{"formula": "rocksalt tin selenide", "sg": "Fm-3m, #225", "xc": "PET-MAD-S 1.6 (machine-learned potential)", "average volume per atom [Å^3/atom]": 27, "measured": "volume 27.27 Å³/atom (diffraction)"}